First-principles data

According to PBEsol+SOC, GdCoSi3 in Fmm2, orthorhombic has a magnetic moment per atom of 1.4 μB/atom. At the r2SCAN+U level, NbVO4 in P21/c, monoclinic shows a K/G of 2.29, a longitudinal elastic wave velocity (vl) of 7.66 km/s, a transverse sound velocity of 4.02 km/s, an average acoustic velocity of 4.50 km/s, a θD of 603 K and a minimum lattice thermal conductivity κ_min of 1.8 W m-1 K-1. At the vdW-DF-cx level, 1T-germanium disulphide shows a density of 3.88 g cm⁻³ and an energy above the lowest-energy combination of other phases of 60 meV per atom. Measurements on GeS2 (β (low-temperature form)) find a density of 2.99 g/cm³. According to MS0, the (100) face of CuCN2 (copper(II) cyanamide) in Cmcm, orthorhombic (film 7.4 angstroms in thickness) has a near-Fermi-level density of states (DOS, window half-width ≈ 0.4 eV) of 0.383 states/eV per atom. At the r2SCAN meta-GGA level, Ni2PtCu in I4/mmm, tetragonal shows an optical dielectric constant (real part, 633 nm) of -14 and an imaginary permittivity ε″ at 633 nm of 21. According to r2SCAN+rVV10, vacancy-ordered double perovskite rubidium hexachloropalladate(IV) has a nearest-neighbour bond length d(Pd–Cl) of 2.33 Å and a nearest-neighbour bond length d(Rb–Cl) of 3.46 Å. According to r2SCAN meta-GGA, the Hf2Rh6C (111) surface in Fm-3m, cubic (film 13.7 angstroms in thickness) has a mean nearest-neighbour distance of 2.185 Å, a geometric slab thickness excluding atomic radii of 11.39 Å and a shortest nearest-neighbor distance of 1.979 Å. At the r2SCAN meta-GGA level, CaCdO2 in Pnma shows a V/N of 14 Å^3/atom. According to DFT (PBEsol), ZnAg in P4/nmm, tetragonal has a V/N of 15 Å^3/atom. In the lab, ZnAg (Pm-3m) shows a volume of 15.72 Å³/atom (diffraction). At the r2SCAN meta-GGA level, Co4SnSe8 in F-43m, cubic shows a calculated rate of change of the minimum vertical gap with the natural logarithm of volume of -1.55 eV and a bulk modulus of 67.6 GPa. According to r2SCAN meta-GGA, monoclinic copper oxoselenite (for T = 300 K) has a heat-carrier mean free path (median) of 41 nm, a median group velocity of heat-carrying phonons of 2.2 km/s and a thermal-conductivity-weighted median phonon lifetime of 16 ps. At the HSE06 hybrid DFT level, C9H12N2O7S in P-1, triclinic shows a calculated direct band gap of 4.07 eV and a calculated SOC-corrected band gap of 4.05 eV.